crystal; symmetry; system; theory; remark; result; experiment
LiNb13O33; C2/m; -; Meep, on r²SCAN with the gap of HSE06; -; metalens zone efficiency at 532 nm 41 %; -
TiMnIrRu intermetallic; P-43m, No. 215; -; PBEsol+DMFT; -; "maximum long-time d-shell magnetic moment in the paramagnetic phase 3.833 μ_B; largest instantaneous d-shell magnetic moment 3.960 μ_B"; -
K2Cd(SeO3)2; R-3m, No. 166; O vacancy (V_O); r²SCAN with HSE06 band edges; -; "number of unpaired spins in charge state +2 0.00; number of unpaired spins in charge state +1 1; number of unpaired spins in charge state 0 0.00"; -
Ca3Zn4Ga2; C2/m; -; r²SCAN; -; "ħω_p (intraband, unscreened) 3.96 eV; smallest principal Drude plasma energy ħω_p 3.30 eV; energy of the lowest-lying plasmon 11.63 eV; −ε′/ε″ (633 nm) 0.49; solar energy absorption of an opaque layer 36 %; luminous transmittance T_lum for a 10 nm thin film 28 %"; -
Zr2TiC3; P-3m1; -; r²SCAN; -; B0 237 GPa; -
cubic ZrIr3 (100)/half-Heusler HoNiSb (100) contact; -; -; r²SCAN+rVV10 with HSE06 band edges; "this method failed a lab check: a barrier's change between two metals on one substrate; 4f levels left out"; "Schottky barrier to the conduction band 0.33 eV; Schottky barrier to the valence band 0.08 eV"; -
lutetium silver oxide Lu3AgO6; P2/m, No. 10; -; rMS-RPBEl; -; mean atomic volume 13.4 Å3/atom; -
K4NiF6; R-3c; -; r²SCAN+U; -; "E_above_hull 11 meV atom⁻¹; density ρ 3.05 g/cc"; -
Cs2ZnGe3Te8; P212121, No. 19; -; rev-vdW-DF2; -; mean atomic volume 36.0 Å3/atom; volume 35.86 Å³/atom (293 K, diffraction)
magnesium palladium fluoride MgPdF6; R-3, No. 148; calculated at 600 K; r²SCAN; -; "frequency at 50% cumulative lattice thermal conductivity 67 cm-1; frequency at 90% cumulative lattice thermal conductivity 173 cm-1"; -
wurtzite CdO; P63mc; electrons; r²SCAN + spin-orbit coupling; The undoped crystal's own electrons and holes change the coefficient by 10 μV/K or more up to 10¹⁸ per cm³ at 600 K and up to 10¹⁹ at 900 K, and the second set's often at heavier doping and lower temperature too. Those values hang on the gap, and on giving electrons and holes the same relaxation time. r2SCAN usually makes a gap too narrow. HSE06 gives these bands a gap of 1.10 eV; "Seebeck coefficient (1e+18 cm⁻³ doping, 900 K) -109 μV K⁻¹; Seebeck coefficient (1e+19 cm⁻³ doping, 900 K) -117 μV K⁻¹; Seebeck coefficient (1e+20 cm⁻³ doping, 900 K) -73 μV K⁻¹"; -
alpha-hafnium oxide phosphate; -; -; r²SCAN; -; r2SCAN electronic dielectric constant 3.12; -
LaSbOTe2; P4/nmm, No. 129; -; r²SCAN+rVV10; -; "−ε′/ε″ (633 nm) 0.15; solar energy absorption of an opaque layer 46 %; spectral width of the hyperbolic regime 0.65 eV; average interband contribution to Im(ε) in the 800–2500 nm range 45"; -
mercury beryllium selenide HgBeSe2; Pna21, No. 33; -; r²SCAN+rVV10; -; E_form -0.57 eV/atom; -
TlGa5O8F2; C2/m, No. 12; (001) surface plane; r²SCAN+rVV10; -; "surface semi-local DFT ionization potential (IP) 10.09 eV; surface semilocal EA 8.57 eV"; -
cesium rubidium gold selenide CsRbAu2Se2; Amm2, No. 38; -; r²SCAN+rVV10 shifted to the HSE06 gap; -; "index of refraction for a-polarized light (589 nm) 2.52; refractive index n along [010] at λ = 589 nm 2.06; n (E ∥ c, λ = 589 nm) 2.41"; -
LiCo2P3O10; P21/m; -; r²SCAN+U; -; "bulk/shear modulus ratio 2.10; speed of longitudinal sound waves 7.20 km s⁻¹; vt 3.88 km s⁻¹; average sound velocity 4.34 km s⁻¹; Debye temperature 583 K; κph,min 1.7 W/m-K"; -
Mn2O3; R-3; -; r²SCAN+U; -; electron band mass 1.70 m_0; -
rubidium samarium oxide RbSmO2; R-3m, No. 166; -; r²SCAN; -; B0 82 GPa; -
Rb3Ag2FeF9; P-3m1; -; r²SCAN+U; -; "Ag 4d projected DOS at the Fermi level (states/eV per Ag atom) 0.82; Fe 3d projected DOS at the Fermi level (states/eV per Fe atom) 0.015; F 2p projected DOS at the Fermi level (states/eV per F atom) 0.11"; -
cadmium gallium tin arsenide CdGa2SnAs4; I-42m, No. 121; holes; r²SCAN + spin-orbit coupling; The undoped crystal's own electrons and holes change the coefficient by 10 μV/K or more up to 10¹⁹ per cm³ at 600 K and up to 10¹⁹ at 900 K, and the second set's often at heavier doping and lower temperature too. Those values, of which some even have their sign reversed, hang on the gap, and on giving electrons and holes the same relaxation time. r2SCAN usually makes a gap too narrow. HSE06 gives these bands a gap of 0.57 eV; "(S²σ/τ)_max at room temperature subject to abs(S) ≥ 100 μV/K 6.3 ×10¹⁰ W/(m K² s); (S²σ/τ)_max at T = 600 K subject to abs(S) ≥ 100 μV/K 29 ×10¹⁰ W/(m K² s)"; -
CaLaPd10; Pmmm; -; r²SCAN; -; B0 134 GPa; -
Zr3Pd2In; P4/mmm; -; r²SCAN; -; ρλ figure of merit along the worst transport axis 18.1 ×10⁻¹⁶ Ω m²; -
NbMoCH; P4/mmm, No. 123; -; r²SCAN; -; "shear modulus of elasticity 178 GPa; Young's modulus E 441 GPa"; -